crystal; symmetry; method; result; observed
BaSrNp2O6; Cmmm; r²SCAN; "electron mass (along b) 1.2 m_e; electron mass (along c) 2.6 m_e; electron mass (along a) 7.5 m_e"; -
Cd₂BaRb₂Se₃S; Cm, #8; PET-MAD-S 1.6 (machine-learned potential); bulk modulus 17 GPa; -
TiLaKO₄; P4/nmm, #129; HSE; calculated band gap 4.1 eV; band gap = 4.09 eV (powder)
PbCdLi₂; Fm3̄m, #225; r²SCAN; bulk modulus 36 GPa; -